First-principles data

## K₂TaPN₄ [I4̄, no. 82]
r²SCAN results
volume: 15.9 Å^3/atom

## CsMn(NO2)3 [R3]
r2SCAN+U results
volume: 13.9 Å^3/atom

## cubic NbCu$_5$ [F-43m, cubic]
SCAN+rVV10 results
volume: 12.3 Å^3/atom

## Li2MgSiO4 [P21/c]
r²SCAN results
volume: 10.4 Å^3/atom
experimental value: volume = 10.51 Å³/atom (diffraction)

## orthorhombic BaLaMnS$_4$ [Cmcm, orthorhombic]
r²SCAN results
volume: 23.7 Å^3/atom

## orthorhombic Ca$_2$Sn
r²SCAN results
volume: 31.9 Å^3/atom

## trigonal Zr$_3$NbAl$_2$ [P-3m1, trigonal]
r²SCAN results
volume: 19.7 Å^3/atom

## rock-salt InN
HSE06 results
volume: 12.5 Å^3/atom
experimental value: InN (P63mc): volume = 15.39 Å³/atom (diffraction)